CeHg2 (P6/mmm, 3 atoms per cell, diffraction) by measurement -> cell volume V 74.88 Å³
TlH12C4O2S2I3 (C2/c, 96 atoms per cell, 298 K, diffraction) by measurement -> cell volume V 1637 Å³
CeSb (Fm-3m, Z = 4, X-ray powder diffraction) by measurement -> cell volume V 264.9 Å³
Ca2ZnSi2O7 (hardystonite, P-421m, Z = 2, single crystal, X-ray diffraction) by measurement -> cell volume V 307.2 Å³
Ca2P2H4O9 (P-1, 34 atoms per cell, diffraction) by measurement -> cell volume V 379.9 Å³
RbLuS2 (R-3m, hexagonal axes, Z = 3, 293 K, diffraction) by measurement -> cell volume V 315 Å³
Nb3Ge (cubic, Pm-3n, 8 atoms per cell, X-ray diffraction) by measurement -> cell volume V 138 Å³
CsLiF2 (C2/c, 32 atoms per cell, diffraction) by measurement -> cell volume V 572.2 Å³